Computed values

| Compound | Space group | Functional | Zero-point volume expansion [% of volume] | V(300 K) [A^3/atom] | Crystal density (300 K) [g/cm^3] | B_static [GPa] | Bulk modulus at 0 K [GPa] | Bulk modulus at 300 K [GPa] | measured |
|---|---|---|---|---|---|---|---|---|---|
| L21 Co2MnSn | - | DFT-r2SCAN | 0.51 | 13.33 | 9.08 | 167 | 162 | 157 | volume 13.57 Å³/atom (diffraction) |
| TaRu7 | P-6m2 | DFT-r2SCAN | 0.27 | 14.10 | 13.08 | 312 | 308 | 303 | - |